DFT results

EAM (force field) predicts that Fe3Pd4Ni2 [#12] has a volume per atom of 13.1 Å3/atom. Experimentally, VIr (P4/mmm) has a volume of 14.00 Å³/atom (diffraction). DFT (PBEsol) predicts that VIr [#221] has a volume per atom of 13.7 Å3/atom. HSE06 hybrid DFT predicts that SnSi3O8 [#143] has a volume per atom of 17.7 Å3/atom. In the lab, Ge (Fd-3m) shows a volume of 22.64 Å³/atom (298 K, diffraction). DFT (PBEsol) gives germanium a volume per atom of 22.9 Å3/atom.